First-principles data

Task: estimate the r2SCAN+rVV10 result for C10H24CdCl2N4S2 (P-1).
Answer: average volume per atom 10.2 Å^3/atom
When it is measured, the volume is 10.81 Å³/atom (293 K, diffraction).

Task: estimate the HSE06 result for 1T-PdTe2 (-2% uniaxial strain along [11-20]).
Answer: lowest zone-center optical phonon frequency (negative if imaginary) 62.29 cm-1